First-principles data

## Cu$_2$MgSe$_2$ (R$\bar{3}$m), (10$\bar{1}$1) surface, 10.0 Å film
rev-vdW-DF2 results
computed smallest direct gap: 0.528 eV

## Li3InP2 (I-42d)
HSE06 hybrid DFT results
computed band gap: 2.0 eV
experiment: Li3InP2 (I41/acd): band gap 1.99 eV (powder, UV-Vis reflectance)

## orthorhombic CaH$_2$ (001)/cubic C (110)
r2SCAN+rVV10 results
shortest distance across: 1.10 Å

## SnMn$_4$NbTiSb (P4/mmm), double counting: fixed, bands: r2scan, kelvin: 600
r2SCAN+DMFT at 600 K with a fixed double counting results
magnetic ions' share of the states at the poorer edge of the gap by DMFT, taken as 0 if there is no gap or a wide band sets it: 0.00 %

## V$_2$Hf$_5$Cr$_4$Sc$_2$Ba$_8$As$_2$O$_{20}$ (P4/mmm)
DFT (PBEsol) results
remark: the magnetic order is undecided
net magnetic moment: 0.1 μB per atom

## MgTa2Ir3Sb3 (Cc), interstitial H, in the growth that favours it most
r2SCAN with HSE06 band edges results
formation energy with Fermi level at valence band top (charge +1): 0.84 eV
formation energy with Fermi level at valence band top (charge -1): 3.02 eV

## YTe$_3$ (yttrium tritelluride) (Cmcm)
PBEsol+SOC results
electron phonon coupling lambda: 0.35
three lowest branches share of lambda: 13 %
superconducting temperature: 0.00 K
superconducting temperature anisotropic: 0.19 K
Sommerfeld coefficient with phonon enhancement: 3.2 mJ/(K² mol of formula units)
states of both spins at Fermi level: 0.25 per eV per atom

## FeZr$_2$P (P2$_1$/m)
r2SCAN+SOC results
magnetic anisotropy constant: 0.56 MJ/m³
magnetic anisotropy energy: 0.24 meV per magnetic atom

## LaMnOSe2 (C2/m), at 300 K
r2SCAN meta-GGA results
cubic forces at classical thermal displacements percent of harmonic: 18
four phonon percent of heat carrying phonons scattering: 7
tunnelling percent of conductivity: 6

## amorphous GeO$_2$, F$_{i}$, mean over sites, Fermi level at the valence band's top, against F2 molecules
r2SCAN meta-GGA results
remark: the same calculation in HSE06 failed its lab check; a learned potential made the glass
formation energy (charge 0): -0.56 eV
formation energy (charge -1): 0.36 eV

## MgHfNi4 (F-43m)
HSE06 hybrid DFT results
volume: 13 Å³ per atom

## Sn$_4$Mg$_3$CaSr$_2$ (P$\bar{4}$m2)
r2SCAN meta-GGA results
states at Fermi level with spin-orbit coupling: 0.30 per eV per atom

## YPtSi (I41md)
r2SCAN meta-GGA results
reflectance (450 nm): 37 %
reflectance (550 nm): 54 %
reflectance (633 nm): 59 %
reflectance (650 nm): 60 %

## IrRhBa$_6$ (C2/m)
r2SCAN+rVV10 results
layer thickness between outermost nuclei: 4.08 Å
layer spacing in the crystal: 6.74 Å
shortest contact between layers: 4.65 Å

## La$_4$SrAs$_5$ (Immm)
r2SCAN+rVV10 results
remark: metallic, and in good metals electrons carry most of the heat
bulk over shear modulus: 2.09
longitudinal sound speed: 4.31 km/s
transverse sound speed: 2.33 km/s
mean sound speed: 2.60 km/s
Debye temperature: 250 K
minimum lattice thermal conductivity: 0.52 W/(m K)

## Pa-3 CuS2(100) on R-3c Al2O3(0001)
r2SCAN+rVV10 results
remark: this method failed a lab check: work of separation
work of separation: 0.593 J/m²

## Co$_2$Ag$_3$Br$_8$ (C2/m)
r2SCAN+U+rVV10 results
site moments (Co): 2.57 μB

## MgCaOS (P6$_3$mc)
DFT (PBEsol) results
lowest optical phonon at the zone centre (negative if imaginary): 96.45 cm⁻¹

## Ag$_5$Se$_2$F$_2$ (C2/m)
r2SCAN meta-GGA results
plasma frequency: 2.29 eV
rms Fermi velocity: 5.23 ×10⁵ m/s
resistivity times mean free path: 50.8 ×10⁻¹⁶ Ω m²
lowest plasma frequency: 0.89 eV
highest plasma frequency: 3.44 eV
resistivity times mean free path along best axis: 23.1 ×10⁻¹⁶ Ω m²

## Sc4NiZn2Ga (R-3m)
r2SCAN meta-GGA results
states at the Fermi level: 0.58 per eV per atom

## CuHAsO4·H2O (P-1)
r2SCAN+U+rVV10 results
formation energy: -1.2 eV per atom
experiment: formation enthalpy -1112 kJ/mol for CuAsO5H3 (triclinic geminite, powder, 298.15 K, acid-solution calorimetry)

## IrTiInO$_6$ (P4$_2$nm)
r2SCAN shifted to the HSE06 gap results
computed onset above band gap: 0.16 eV
onset of direct absorption at 10 per μm: 2.08 eV
direct absorption at 589 nm: 14 per μm
efficiency of an ideal solar cell 0.5 μm thick by direct absorption: 26.1 %

## ordered Ga$_{0.5}$Al$_{0.5}$P (R3m), Si$_{Ga}$
HSE06 hybrid DFT results
transition level above valence band (+1/0): 2.21 eV
transition level below conduction band (+1/0): 0.05 eV

## ZrW2O8 (P213)
r2SCAN meta-GGA results
bulk over shear modulus: 3.08
longitudinal sound speed: 5.35 km/s
transverse sound speed: 2.55 km/s
mean sound speed: 2.86 km/s
Debye temperature: 327 K
minimum lattice thermal conductivity: 0.85 W/(m K)
experiment: Debye temperature 311 K (calorimetric, low-temperature heat capacity)